DFT results

Task: estimate the PBEsol result for NbMnSe5 in P2_1/m (remark: not the ground state; doubtful: it includes the strain energy of another functional's geometry).
Answer: formation enthalpy -0.58 eV/atom

Task: estimate the rVV10 result for C8H7Cl4N2O2 in P21/m (remark: without LO-TO splitting).
Answer: highest phonon wavenumber at q = 0 (without LO–TO splitting) 3395 cm⁻¹

Task: estimate the r2SCAN result for Ba2FeO4 in I4/mmm.
Answer: bulk modulus K 99 GPa

Task: estimate the PBEsol+DMFT at 600 K with a fixed double counting, paramagnetic result for Fe7Ni5 in Cmmm.
Answer: DMFT spectral gap in the paramagnetic state 0.0 eV, largest unscreened (instantaneous) local moment along one axis within DMFT 2.58 μ_B and maximum persistent local magnetic moment along one axis in the paramagnetic state (DMFT) 2.22 μ_B

Task: estimate the r2SCAN result for CsCuScS3 in Cmcm.
Answer: Drude plasma frequency 1.65 eV, rms band velocity at the Fermi level 2.27 ×10⁵ m/s, bulk resistivity × electron mean free path 45.4 ×10⁻¹⁶ Ω m², smallest principal plasma frequency 0.12 eV, ħω_p (max) 2.30 eV and resistivity–mean free path product along the best axis 22.5 ×10⁻¹⁶ Ω m²

Q: What does Boltzmann equation in r²SCAN+rVV10, with Pb's mass set to 118.7 give for PbGeTe2 in Pm (temperature: 300, mass of: Pb, mass: 118.7)?
A: The relative coherence contribution to the lattice thermal conductivity at 300 K (BTE, r2SCAN, one element's mass changed) is 4.93 %, the four-phonon scattering fraction for heat-carrying modes at 300 K from the Boltzmann transport equation with r2SCAN and an altered atomic mass for one element is 12.1 %, the phonon mean free path at 50% cumulative lattice thermal conductivity at 300 K (BTE, r2SCAN, one element's mass changed) is 8.0 nm, the lattice thermal conductivity along the a axis at 300 K from the Boltzmann transport equation in r2SCAN with the atomic mass of one element changed is 1.77 W/(m K), the r2SCAN lattice thermal conductivity κ_lat in the b direction at 300 K from the Boltzmann transport equation with one element's mass altered is 2.51 W/(m K) and the κL along c at 300 K (r2SCAN BTE, mass of one atomic species changed) is 1.43 W/(m K).

Q: What does PBEsol+DMFT give for MnCo2Zn4 in R-3m (on the lattice of MnCo2Al4)?
A: The maximum dynamically screened moment of a d shell in the paramagnetic state is 3.379 μ_B and the instantaneous d-shell moment (maximum over sites) is 3.543 μ_B.

Task: estimate the r²SCAN+U result for MgNi2TeO6 in P21/c.
Answer: AFM ordering temperature (TN) 15 K, molecular-field ordering temperature 25 K, Weiss temperature θW -16 K, total magnon bandwidth W_mag 7.2 meV, speed of the fastest magnons 2.9 km/s and magnon velocity (minimum) 0.89 km/s

Q: What does r2SCAN give for the Pb_Ga defect in LaGa3 in P6_3/mmc (sublattice concentration 1/18)?
A: The cell length a is 6.679 Å, the unit-cell edge length c is 4.583 Å, the mean dopant–neighbour distance over the 6 closest atoms is 2.933 Å and the volume change per atom is 2.151 %.

Q: What does r2SCAN give for TiNb5C5 in C2/m?
A: The degree of elongation of the equilibrium particle shape is 1.02, the Wulff shape flatness is 1.06, the percentage area of the main crystallographic form in the equilibrium habit is 34.8 %, the average surface energy γ_avg of the Wulff particle is 1.88 J/m^2, the energy of formation of a 5 nm nanocrystal is -0.510 eV/atom and the sphericity of the Wulff shape is 0.81.

Q: What does GW (G0W0@r²SCAN) give for 15R-SiC in R3m?
A: The theoretical smallest valence-to-conduction band separation at the same k-point is 4.63 eV, the QP weight at the VBM is 0.80 and the QP renormalization factor Z_CBM is 0.83.
When SiC (3C, F-43m) is measured, the smallest direct gap is 5.8 eV (X5v-X1c critical point transition, assigned with band calculation, reflectivity).

Task: estimate the r2SCAN result for Nd2InGe2 in P4/mbm.
Answer: cell volume per atom 24.8 Å3/atom
Measurements on it find a volume of 24.30 Å³/atom (diffraction).